Computed values

RhCo4 (space group R-3m)
functional: HSE06
net magnetic moment μ: 1.75 Bohr magnetons per atom

WSe2/In2Se3-tet bilayer
functional: HSE06 with r²SCAN's spin-orbit shift
calculated E_g(In2Se3-tet): 1.50 eV
calculated E_g(WSe2): 1.72 eV

Y4PtAuSe2 (space group P2/m)
functional: r²SCAN+rVV10
unscreened free-carrier plasma energy ħω_p: 3.39 eV
lowest of the three principal unscreened plasma energies: 3.17 eV
lowest plasmon energy: 12.48 eV
total solar absorptance of an opaque surface: 54 %
visible light transmission (VLT) through a 10 nm film: 55 %
spectral width of the indefinite-permittivity range: 0.00 eV

K6H3ClF2 (space group C2/m, monoclinic)
functional: r2SCAN
ΔH_f: -1.46 eV atom⁻¹

Ti5Te4(110) on top of Cu2CdGeTe4(110)
functional: r²SCAN+rVV10 with HSE06 band edges
remark: this method failed a lab check: a barrier's change between two metals on one substrate
Schottky barrier to the conduction band: -0.0924 eV
Schottky barrier to the valence band: 0.618 eV

Bi2CaSrO6 (space group R3, rhombohedral), (10-10)-plane biaxial strain: -2.25%
functional: r2SCAN
c: 14.22 Å
theoretical density: 7.169 g/cm3
mean NN distance: 2.168 Å
shortest Sr–neighbor distance in the first coordination shell: 2.467 Å
longest center-to-vertex distance in the Sr coordination polyhedron: 2.811 Å
ε_⊥ (normal to the (10-10) plane): 1.988 %

ZrScAgSe4 (space group Imma, orthorhombic), at T = 300 K
functional: r²SCAN+rVV10
a-axis lattice thermal conductivity: 2.0 W/m·K
phonon thermal conductivity along b: 1.9 W/m·K
lattice thermal conductivity κ_l in the c direction: 1.7 W/m·K

HgCa2P2 (space group I4/mmm, tetragonal)
functional: PBEsol
lowest optical-branch frequency at the BZ center (negative for an imaginary mode): 56.25 1/cm

ScPrSb (space group I4/mmm, tetragonal)
functional: PBEsol
near-Fermi-level density of states (DOS, window half-width ≈ 0.2 eV): 3.061 states/eV per atom
electron spin polarization in an energy window around E_F: 79.16 %
maximum atom-resolved spin moment: 2.480 Bohr magnetons

Pu2PaSr3N6 (space group C2/m, monoclinic)
functional: r2SCAN
net magnetic moment μ: 0.75 Bohr magnetons per atom

C8H6N2O4 (space group C222_1, orthorhombic)
functional: r²SCAN+rVV10
B/G ratio: 2.81
longitudinal sound velocity: 3.82 km s⁻¹
shear-wave speed c_s: 1.88 km s⁻¹
Debye sound velocity v_D: 2.11 km s⁻¹
characteristic Debye temperature Θ: 298 K
κ_L,min: 0.95 W/m·K

Co5La6GeC5 (space group Pmmm, orthorhombic)
functional: r2SCAN
ΔH_f: -0.27 eV atom⁻¹

MgPb2I6 (space group C2/m, monoclinic)
functional: HSE06
calculated band gap energy E_g of the free-standing monolayer: 3.38 eV

SnB2O3Br2 (space group P31m, trigonal)
functional: rVV10
remark: doubtful: the gap is so narrow that the bands may be inverted
directional harmonic mean hole mass ⟨1/m_h*⟩⁻¹: 0.718 m0

ErRh2Ge2 (space group I4/mmm)
functional: r2SCAN
remark: metallic, and in good metals electrons carry most of the heat
B/G ratio: 2.16
longitudinal sound velocity: 4.92 km s⁻¹
shear-wave speed c_s: 2.63 km s⁻¹
Debye sound velocity v_D: 2.94 km s⁻¹
characteristic Debye temperature Θ: 340 K
κ_L,min: 0.85 W/m·K

MgZn3SeTe3 (space group Cm), (010) surface, 4.3 Å film
functional: r2SCAN
conduction band minimum below the vacuum level: 2.79 eV

C12H16CaK2N12O16 (space group C2/m, monoclinic), sulfur dopant on a nitrogen site, 4g site (0, 0.15, 0), chemical potentials set by the decomposition products
functional: r²SCAN+rVV10 with HSE06 band edges
remark: further charges may be stable
ΔE_f(q = 0) with the Fermi energy at the VBM: 4.12 eV
ΔE_f(q = -1) with the Fermi energy at the VBM: 7.82 eV

AgRb2BrF3 (space group Amm2, orthorhombic)
functional: r2SCAN
hull distance: 26 meV/atom
cohesive energy: 3.22 eV atom⁻¹
theoretical density: 4.25 g/cm3

Zn3NiSc2 (space group R-3m, rhombohedral)
functional: r2SCAN
Zn–Zn nearest-neighbor distance: 2.55 Å
shortest Ni–Zn bond length: 2.56 Å
shortest Sc–Ni bond length: 2.98 Å

V5CdRb4O15Cl (space group P4, tetragonal)
functional: r²SCAN shifted to the HSE06 gap
photon energy at which the direct absorption coefficient reaches 1 μm⁻¹: 3.63 eV
calculated absorption onset energy minus bandgap: 0.03 eV
photon energy at which the direct absorption coefficient reaches 10 μm⁻¹: 4.04 eV
589 nm absorption coefficient due to k-conserving transitions: 0.00 per μm
η_max of an ideal 0.5 μm thick solar cell (direct transitions only): 0.7 %

Ag3AsS4(010)/CuInS2(101)
functional: r²SCAN+rVV10
work of separation W_sep: 0.453 J m-2
minimum distance across the interface d_min: 2.11 Å
interface dipole: 0.108 eV

In3Nb13 (space group Amm2, orthorhombic)
functional: r2SCAN
4d-projected local density of states at the Fermi level per eV per niobium atom: 0.92
5s-projected local density of states at the Fermi level per eV per indium atom: 0.062
5p-projected local density of states at the Fermi level per eV per indium atom: 0.32

SnO2(101) with a BaWO4(101) overlayer
functional: r²SCAN+rVV10 with HSE06 band edges
VBM of BaWO4 relative to SnO2: -0.329 eV
CBM of BaWO4 relative to SnO2: 3.03 eV

Pt2La2Sr (space group P4/mbm, tetragonal)
functional: r2SCAN
absolute value of the nuclear quadrupole coupling constant of lanthanum: 44.2 MHz
highest-frequency La NQR line: 9.37 MHz

Al2InY2 (space group Cmmm, orthorhombic)
functional: r2SCAN
ΔH_f: -0.57 eV atom⁻¹

DyRbS2 (space group R-3m, rhombohedral), vacant dysprosium site
functional: r²SCAN+rVV10 with HSE06 band edges
remark: further charges may be stable; 4f levels left out
(3+/+) level relative to the valence band maximum: 0.39 eV
(3+/+) level's depth below the conduction band minimum: 2.80 eV
(2-/3-) level relative to the valence band maximum: 1.60 eV
(2-/3-) level's depth below the conduction band minimum: 1.60 eV

MnTlSbCl6 (space group P312, trigonal)
functional: r²SCAN+U+rVV10
electron band mass: 1.20 m0

IrCr3Cd2S8 (space group P4_332, cubic), (110)-oriented surface
functional: r2SCAN
remark: may be polar
γ_surf: 0.99 J m-2

La3Ir4Zn7 (space group C2/m)
functional: r2SCAN
volume-normalized absorption cross section of a small nanosphere in water (400–700 nm): 15 μm²/μm³
volume-normalized absorption cross section of a small nanosphere in water (700–1350 nm): 4.6 μm²/μm³

ZnTmCsTe3 (space group Cmcm, orthorhombic), using the r2SCAN-rVV10 relaxed structure
functional: DD-r²SCANH
remark: 4f levels left out
calculated band-gap energy: 2.56 eV

C11H8Cl2N2O2 (space group P-1, triclinic)
functional: r²SCAN+rVV10
per-atom electron population of the occupied N(2p) states: 3.2
band center ε_2p − E_VBM of occupied N states: -5.13 eV
per-atom electron population of the occupied Cl(3p) states: 5.1
band center ε_3p − E_VBM of occupied Cl states: -3.41 eV

Hg3Tl2S4 (space group C2/c, monoclinic)
functional: revPBE
remark: it relaxed far from the starting structure
mean atomic volume: 38.4 A^3/atom
experiment: volume 25.07 Å³/atom (293 K, diffraction)